DFT results

| compound | symmetry | case | functional | remark | result | measured |
|---|---|---|---|---|---|---|
| K16O12Si7 | No. 218 | - | r²SCAN | - | formation energy -1.70 eV/atom | - |
| Bi2CaCeO6 | No. 8 | - | r²SCAN | - | magnetic moment 0.00 μB/atom | - |
| cubic CdS | No. 216 | - | PBEsol | - | volume 24.8 Å³/atom | volume = 24.81 Å³/atom (diffraction) |
| K8Mo3Ni2O16 | No. 1 | - | r²SCAN+U | - | volume 19.5 Å³/atom | - |
| defect chalcopyrite CdIn2Te4 | - | - | an optimally tuned hybrid (PBE-based) | - | tuned share of exact exchange at short range 30.2 %; spread of the Wannier function that it's tuned on 3.43 Å² | - |
| CuGaS2 | No. 33 | - | PBE | - | volume 19.2 Å³/atom | CuGaS2 (I-42d): volume = 18.75 Å³/atom (diffraction) |
| Cd2HgMgTe4 | No. 82 | - | MACE-MPA-0 (machine-learned potential) | - | transverse speed of sound in a polycrystal 1.520 km/s; elastic Debye temperature 153.2 K | - |
| Ag2Li2Pd | No. 166 | - | r²SCAN | - | phonon-limited resistivity at 300 K along the best direction in r2SCAN 2.60 μΩ cm; ratio of the highest to the lowest resistivity by direction in r2SCAN 6.17; phonon-limited resistivity at 77 K by Ziman's formula in r2SCAN 0.62 μΩ cm; rise of the phonon-limited resistivity with temperature at 300 K in r2SCAN 0.367 % per K; Drude lifetime of the electrons at 300 K in r2SCAN 27.3 fs; plasma energy in r2SCAN 7.04 eV | - |
| AuGeSc | No. 186 | under an applied pressure of 2.5 GPa | PBEsol | doubtful | resistivity from phonons at 300 K (in the basal plane) 40.41 μΩ cm; resistivity from phonons at 300 K (along c) 116.4 μΩ cm; electron-phonon coupling constant λ 0.307; electrons' mean free path at 300 K 48.03 nm | AuGeSc (P63mc) at ambient pressure: resistivity = 60 μΩ cm (polycrystal, 300 K) |
| OsSb2 | Pnnm | - | PBE | - | hole mass (harmonic mean over directions) 0.447 m_e | - |
| Au3Bi2Cs2K | No. 166 | - | r²SCAN+rVV10 | - | magnetic moment 0.00 μB/atom | - |
| ordered Ge0.25Si0.75 | No. 115 | strained +1.5% in shear between [110] and [001] | LDA | - | energy relative to the unstrained cell 1.064 meV/atom; shear stress 1.111 GPa | - |